Computed values

* Pd4CuIn (P3m1): GGA-PBEsol (remark: without LO-TO splitting) maximum zone-center phonon frequency (no LO-TO splitting) 234 cm-1
* trigonal LaFeIrO6 (#149): r²SCAN+U (remark: without LO-TO splitting) maximum zone-center phonon frequency (no LO-TO splitting) 723 cm-1
* Co3Al2Ge2 (Immm), +1% biaxial strain in the (100) plane, other dimensions held: CHGNet 0.3.0 (machine-learned potential) (remark: without LO-TO splitting) maximum zone-center phonon frequency (no LO-TO splitting) 246 cm-1
* cubic SrLaAuGa (#216): r2SCAN meta-GGA (remark: without LO-TO splitting) maximum zone-center phonon frequency (no LO-TO splitting) 131 cm-1
* tetragonal Ru4Al3Ge (#123): PET-OMat-S (machine-learned potential) (remark: without LO-TO splitting) maximum zone-center phonon frequency (no LO-TO splitting) 320 cm-1
* Cs2NaMn(CN)6 (P21/c): r2SCAN meta-GGA (remark: without LO-TO splitting) maximum zone-center phonon frequency (no LO-TO splitting) 2179 cm-1 [measured: highest zone-centre phonon = 2122 cm⁻¹ (powder, infrared absorption)]
* orthorhombic BaDy2O4 (#62): PBE0 (remark: without LO-TO splitting) maximum zone-center phonon frequency (no LO-TO splitting) 582 cm-1
* orthorhombic Bi2SeS2 (#71): r²SCAN+rVV10 (remark: has imaginary modes; without LO-TO splitting) maximum zone-center phonon frequency (no LO-TO splitting) 215 cm-1
* triclinic C22H8S6 (#2), P = 1 GPa: r²SCAN+D3(BJ) (remark: without LO-TO splitting) maximum zone-center phonon frequency (no LO-TO splitting) 3213 cm-1
* cubic Ni2In (#227): BEEF-vdW (remark: without LO-TO splitting) maximum zone-center phonon frequency (no LO-TO splitting) 306 cm-1
* triclinic C20H16Cl4Cu4As4 (#2): r²SCAN+D3(BJ) (remark: without LO-TO splitting) maximum zone-center phonon frequency (no LO-TO splitting) 3201 cm-1
* hexagonal Sc4InAl (#187): MACE-MPA-0 (machine-learned potential) (remark: without LO-TO splitting) maximum zone-center phonon frequency (no LO-TO splitting) 262 cm-1